{"compound": "Fr5RbF6", "space_group": "C2/m", "method": "r2SCAN", "formation energy [eV/atom]": -2.77}
{"compound": "Na2Pd2NpS4", "space_group": "C2/m", "method": "r2SCAN", "formation energy [eV/atom]": -1.15}
{"compound": "Cs3 Na2 Np1 S6", "space_group": "C2/m", "method": "r²SCAN+rVV10", "formation energy [eV/atom]": -1.28}
{"compound": "NaCl-type CeN", "method": "r2SCAN", "formation energy [eV/atom]": -1.70, "lab value": "formation enthalpy = -78 kcal/mol, or -1.69 eV/atom (298 K)"}
{"compound": "Ag2 Be2 F7 K1", "space_group": "R32", "method": "r2SCAN", "formation energy [eV/atom]": -2.62}
{"compound": "YNi2Si2", "space_group": "P4/nmm", "method": "HSE06", "formation energy [eV/atom]": -0.89}
{"compound": "C4H11NO6P2", "space_group": "P-1", "method": "r²SCAN+rVV10", "formation energy [eV/atom]": -0.89}
{"compound": "Rb2TlIrCl6", "space_group": "Pmmn", "method": "r²SCAN+rVV10", "formation energy [eV/atom]": -1.47}
{"compound": "ordered Cd₀.₅Zn₀.₅Te", "space_group": "Cm", "method": "r²SCAN+rVV10", "formation energy [eV/atom]": -0.51}
{"compound": "C3 Si2 W1", "space_group": "P3m1", "method": "PBEsol", "formation energy [eV/atom]": 0.12}
{"compound": "Co1 Ni1 Pt1 Sc3", "space_group": "I4/mmm", "method": "HSE06", "remark": "doubtful", "formation energy [eV/atom]": -0.86}
{"compound": "Na2 O7 Sb4", "space_group": "C2/c", "method": "r2SCAN", "formation energy [eV/atom]": -1.57}
{"compound": "Ca1 Se2 Sn1", "space_group": "R3̄m", "method": "r²SCAN+rVV10", "formation energy [eV/atom]": -1.33}
{"compound": "I1 Na3 O1", "space_group": "Pnma", "method": "r2SCAN", "formation energy [eV/atom]": -1.34}
{"compound": "K2U3WO12", "space_group": "P-1", "method": "r²SCAN+U", "formation energy [eV/atom]": -2.92}
{"compound": "sphalerite-type CdTe", "method": "HSE06+D3", "formation energy [eV/atom]": -0.47, "lab value": "formation enthalpy = -24 kcal/mol (300 K)"}
{"compound": "Ag5 Al4", "space_group": "P1̄", "method": "r2SCAN", "formation energy [eV/atom]": -0.03}
{"compound": "TiNb2O4", "space_group": "Cm", "method": "r²SCAN+U", "formation energy [eV/atom]": -2.69}
{"compound": "RbCuAm2S4", "space_group": "Cmcm", "method": "r2SCAN", "formation energy [eV/atom]": -1.67}
{"compound": "Ag1 In1 Zr1", "space_group": "P6₃/mmc", "method": "PBEsol", "formation energy [eV/atom]": -0.25}
{"compound": "Hg1 Mg4 S1 Te4", "space_group": "R3m", "method": "TPSS", "remark": "doubtful: it includes the strain energy of another functional's geometry", "formation energy [eV/atom]": -0.83}
{"compound": "tetragonal Sr₂CoMoO₆", "method": "r²SCAN+rVV10", "remark": "doubtful: it includes the strain energy of another functional's geometry", "formation energy [eV/atom]": -2.62, "lab value": "formation enthalpy = -2423 kJ/mol (powder, 298.15 K, drop solution calorimetry)"}
{"compound": "Au2 Sn1", "space_group": "Fm3̄m", "method": "r2SCAN", "formation energy [eV/atom]": 0.02}
{"compound": "Bi1 Ge1 S2 Sc1 Te2", "space_group": "Imm2", "system": "superlattice period 1 + 1", "method": "PBEsol", "formation energy [eV/atom]": -0.57}